Calculated properties

r2SCAN+SOC predicts that p-type transport in BaAuSb in No. 194 (remark: The undoped crystal's own electrons and holes change the coefficient by 10 μV/K or more up to 10²⁰ per cm³ at 300 K, up to 10²⁰ at 600 K and up to 10²⁰ at 900 K, and the second set's often at heavier doping and lower temperature too. Those values, of which some even have their sign reversed, hang on the overlap, and on giving electrons and holes the same relaxation time. r2SCAN can close a real gap) has a Seebeck coefficient at 900 K (doping 1e+18 per cm³) of -20 μV/K, a Seebeck coefficient at 900 K (doping 1e+19 per cm³) of -16 μV/K, a Seebeck coefficient at 900 K (doping 1e+20 per cm³) of 17 μV/K and a Seebeck coefficient at 900 K (doping 1e+21 per cm³) of 56 μV/K. GGA-PBEsol predicts that orthorhombic tridymite (SiO$_{2}$) in No. 20 has a volume of 15.3 Å³/atom. Measurements on it find a volume of 15.08 Å³/atom (diffraction). r2SCAN+rVV10 gives Ga$_{3}$PTe$_{3}$ in No. 8 an energy above hull of 43 meV/atom, a cohesive energy of 3.26 eV/atom, a density of 5.40 g/cm³ and a formation energy with spin-orbit coupling of -0.372 eV/atom. r2SCAN meta-GGA gives Y2Co14Ga3 in R3m a magnetisation of 1.06 T and a spin polarisation at Fermi level of -38 %. r2SCAN+U predicts that LiAgCoCl6 in C2/c has a mean Bader basin volume (Li) of 3.5 Å³, a mean Bader basin volume (Ag) of 16.8 Å³, a mean Bader basin volume (Co) of 10.0 Å³ and a mean Bader basin volume (Cl) of 26.5 Å³. r2SCAN meta-GGA gives Y$_{6}$PtO$_{12}$ in No. 148 a volume of 13.5 Å³/atom. r2SCAN+rVV10 predicts that C$_{20}$H$_{26}$N$_{4}$NiO$_{8}$ in No. 2 has a nearest neighbours (H–O) of 0.99 Å, a nearest neighbours (H–C) of 1.08 Å, a nearest neighbours (C–O) of 1.24 Å, a nearest neighbours (N–C) of 1.30 Å, a nearest neighbours (C–C) of 1.38 Å and a nearest neighbours (Ni–O) of 1.83 Å. GGA-PBEsol predicts that AgIn$_{3}$As$_{2}$S$_{2}$ in No. 115 has a volume of 26.0 Å³/atom. r2SCAN+SOC predicts that VRhPdAu in No. 99 has an orbital moments (spins along c, V) of 0.007 μB, an orbital moments (spins along c, Rh) of 0.002 μB, an orbital moments (spins along c, Pd) of -0.002 μB, an orbital moments (spins along a, V) of -0.001 μB, an orbital moments (spins along a, Rh) of 0.015 μB and an orbital moments (spins along a, Pd) of -0.006 μB. r2SCAN shifted to the HSE06 gap gives K5Pb2F13 in C2/m an onset of direct absorption at 1 per μm of 5.36 eV, a calculated onset above band gap of 0.41 eV, an onset of direct absorption at 10 per μm of 5.65 eV, a direct absorption at 589 nm of 0.00 per μm and an efficiency of an ideal solar cell 0.5 μm thick by direct absorption of 0.0 %. r2SCAN+rVV10 gives C30H28N4 in P-1 a nearest neighbours (C–H) of 1.08 Å, a nearest neighbours (C–N) of 1.27 Å and a nearest neighbours (C–C) of 1.38 Å. r2SCAN+SOC gives p-type transport in Mg$_{3}$TeSe$_{2}$ in No. 9 a Seebeck coefficient at 300 K (doping 1e+18 per cm³) of 591 μV/K, a Seebeck coefficient at 300 K (doping 1e+19 per cm³) of 395 μV/K, a Seebeck coefficient at 300 K (doping 1e+20 per cm³) of 215 μV/K and a Seebeck coefficient at 300 K (doping 1e+21 per cm³) of 74 μV/K. r2SCAN meta-GGA gives Ga$_{3}$AlAs$_{2}$Sb$_{2}$ in No. 25 a lattice constant a of 4.182 Å, a lattice constant b of 4.182 Å, a lattice constant c of 11.81 Å, a density of 5.063 g/cm³ and a mean distance to the nearest neighbour of 2.529 Å. HSE06 hybrid DFT predicts that AlTa$_{2}$O$_{6}$ in No. 136 has a calculated band gap of 1.47 eV. r2SCAN meta-GGA predicts that TiSnSe in No. 129 has a shear modulus of 37.2 GPa, a Young's modulus of 98.4 GPa, a Poisson ratio of 0.32, a density of 6.68 g/cm³ and a hydrostatic bulk modulus of 92.6 GPa. r2SCAN+rVV10 predicts that a PtTe$_{2}$(0001) [P-3m1]/TiC(100) [Fm-3m] junction has a work of separation of 0.61 J/m², a shortest distance across of 2.30 Å and a contact potential of -0.14 eV. r2SCAN+U gives Li3Fe2(PO4)3 in R-3 a bulk modulus of 100 GPa. r2SCAN+rVV10 gives CsRbSiTe$_{2}$S in No. 12 a distance to the next valence band of 0.05 eV. HSE06 hybrid DFT predicts that the Al–W complex (Al$_{Zr}$–W$_{Hf}$) in HfZrO$_{4}$ in No. 7 (ordered alloy) (remark: the host may rearrange around Al_Zr(+1)) has a binding energy (positive if they attract) (Fermi level at the host's own trapped hole's level) of 0.22 eV. HSE06 hybrid DFT predicts that a Zn antisite on the Ag site in pirquitasite (Ag$_{2}$ZnSnS$_{4}$) in No. 82 (2a position with (x, y, z) = (0, 0, 0)) has a transition level above valence band (+1/0) of 1.61 eV and a transition level below conduction band (+1/0) of 0.03 eV. r2SCAN+rVV10 predicts that SnGeHf$_{2}$Br$_{12}$ in No. 12 has a volume of 31.5 Å³/atom. r2SCAN with HSE06 band edges gives interstitial H in Nb2Ir2GaSb in I-42d (in the growth that favours it most) a formation energy with Fermi level at valence band top (charge +1) of 0.55 eV, a formation energy with Fermi level at valence band top (charge 0) of 1.52 eV and a formation energy with Fermi level at valence band top (charge -1) of 3.06 eV. r2SCAN meta-GGA predicts that the (10-10) surface plane of 6H-perovskite Ba$_{3}$YRu$_{2}$O$_{9}$ (terminated by half a layer of Ba$_{2}$Y$_{2}$, with O beneath) has a moment within spheres of topmost atoms (Ru) of 1.27 μB. r2SCAN+U predicts that FeTa$_{3}$(PO$_{4}$)$_{6}$ in No. 146 has an effective density of valence states at 300 K of 1e+21 per cm³, a distance to the next valence band of its spin of 0.00 eV and a distance to the valence top of the other spin of 0.02 eV. r2SCAN meta-GGA gives CaMg$_{14}$Al in No. 38 an electrons outside the atoms per formula unit of 0.38. r2SCAN meta-GGA predicts that MnRhZn$_{6}$ in No. 225 has an elastic constant (C11) of 163 GPa, an elastic constant (C12) of 102 GPa and an elastic constant (C44) of 74.4 GPa. r2SCAN+rVV10 predicts that Ba5AlI5 in C2/m has a field gradient Vzz (Al) of 0.96 ×10²¹ V/m², a field gradient's asymmetry (Al) of 0.57, a quadrupole coupling size (Al) of 3.42 MHz and a highest NQR line (Al) of 0.970 MHz. r2SCAN+rVV10 predicts that Ba$_{5}$AuAs in No. 11 has an elastic constant (C46) of -1.6 GPa. r2SCAN meta-GGA gives CaPb$_{2}$As$_{2}$O$_{6}$ in No. 12 a field gradient Vzz (Ca) of 2.79 ×10²¹ V/m², a field gradient's asymmetry (Ca) of 0.93, a quadrupole coupling size (Ca) of 2.75 MHz, a highest NQR line (Ca) of 0.534 MHz, a field gradient Vzz (Pb) of -15.7 ×10²¹ V/m² and a field gradient's asymmetry (Pb) of 0.34. r2SCAN meta-GGA predicts that Gd$_{5}$Ge$_{3}$C in No. 193 has a mean Bader charge (Gd) of 1.48 e, a mean Bader charge (Ge) of -1.80 e and a mean Bader charge (C) of -1.98 e. r2SCAN meta-GGA predicts that Zr4RhIr2 in R-3m has a mean Bader charge (Zr) of 1.57 e, a mean Bader charge (Rh) of -1.28 e and a mean Bader charge (Ir) of -2.50 e. r2SCAN meta-GGA predicts that Sr$_{2}$Ca$_{6}$Ni in No. 225 has an electrons per atom (filled shells, Ni 3d) of 9.2 and a band centre from the Fermi level (filled shells, Ni 3d) of -1.65 eV.